formula	symmetry	case	method	remark	result	lab value
KMo<sub>4</sub>O<sub>12</sub>	Cmm2	-	r2SCAN+rVV10	-	crystal density 3.90 g/cm³; ΔE vs. competing phases 20 meV atom⁻¹; cohesive energy per atom 5.63 eV atom⁻¹; total density of states (TDOS) at E<sub>F</sub> 0.08 per eV per atom	-
Tl<sub>2</sub>SiS<sub>3</sub>	P-1	-	r²SCAN	-	enthalpy of formation -0.70 eV atom⁻¹	-
HfF<sub>2</sub>	I4/mmm	-	LDA	-	near-Fermi-level density of states (DOS, window half-width ≈ 0.2 eV) 0.554 states/eV per atom; average v<sub>F</sub> 3.675 10⁵ m/s; isotropically averaged Drude plasma energy 4.426 eV; intraband plasma energy for polarisation parallel to the basal plane 3.092 eV; intraband plasma frequency ω<sub>p</sub> (E ∥ c) 6.295 eV; ρ<sub>0λ</sub> averaged over transport directions 10.76 10⁻¹⁶ Ω m²	-
perovskite KZnF3	Pm-3m	-	r2SCAN+rVV10	-	crystal density 4.10 g/cm³; ΔE vs. competing phases -25 meV atom⁻¹; cohesive energy per atom 3.93 eV atom⁻¹	density 4.024 g/cm³ (cubic perovskite, 295 K, X-ray density)
Li<sub>2</sub>BeO<sub>2</sub>	Iba2	-	r²SCAN	-	volumetric elastic modulus 105 GPa; shear elastic modulus 69 GPa; Young modulus 171 GPa	-
V<sub>2</sub>MoO<sub>8</sub>	Cm	atomically thin sheet, 1 layer thick	rVV10	-	cleaving energy 0.46 J m⁻²	-
SrAlHO<sub>2</sub>	Pmma	-	r²SCAN	-	theoretical min. direct gap 3.53 eV	-
B3 zinc oxide	-	uniaxial [111] strain of -1.5%	GGA-PBEsol	-	longitudinal sound velocity v<sub>l</sub> (polycrystalline) 5.906 km/s; polycrystalline transverse sound velocity 2.573 km/s; Debye temperature (elastic) 380.9 K	unstrained ZnO (P63mc): transverse speed of sound 2.84 km/s (Voigt-Reuss-Hill average of measured elastic constants), Debye temperature 416 K; unstrained ZnO (hexagonal, point group 6mm, P63mc): longitudinal speed of sound 6400 m/s (single crystal, extensional mode)
CsIn<sub>3</sub>GaAs<sub>2</sub>	Imm2	-	r²SCAN	-	highest zone-centre vibrational wavenumber excluding the longitudinal-optical (LO) shift 220 cm^-1; lowest optical phonon frequency 23 cm^-1; in-phase vibration frequency of Cs and its periodic replicas 37 cm^-1	-
K4MgSb2	R-3m	-	HSE06	-	magnetization M 0.00 μB/atom	-
Zn<sub>4</sub>SI<sub>6</sub>	R3	-	HSE06	-	theoretical min. direct gap 3.47 eV; theoretical energy gap including spin-orbit interaction 3.12 eV	-
Na2SrHgSb2	Pmc21	temperature: 300	Boltzmann equation in r2SCAN	-	average lattice thermal conductivity at 300 K from the Boltzmann transport equation with r2SCAN 0.40 W/m-K	-
GeSi3	P3m1	-1.6% biaxial strain in the (0001) plane	Tersoff (force field)	-	cell volume per atom 20.2 Å3/atom	-
Li<sub>10</sub>Ni<sub>27</sub>Sn<sub>3</sub>O<sub>40</sub>	P1	-	r2SCAN+U	the magnetic order is undecided	highest magnetic moment on any atom 1.71 μ_B	-
lithium gadolinium tungstate	P2/c	-	HSE06	-	enthalpy of formation -2.54 eV atom⁻¹	-
Yb<sub>4</sub>AuGa<sub>3</sub>	Im-3m	-	r2SCAN+rVV10	-	crystal density 10.28 g/cm³; ΔE vs. competing phases 6 meV atom⁻¹; cohesive energy per atom 3.44 eV atom⁻¹; total density of states (TDOS) at E<sub>F</sub> 0.86 per eV per atom	-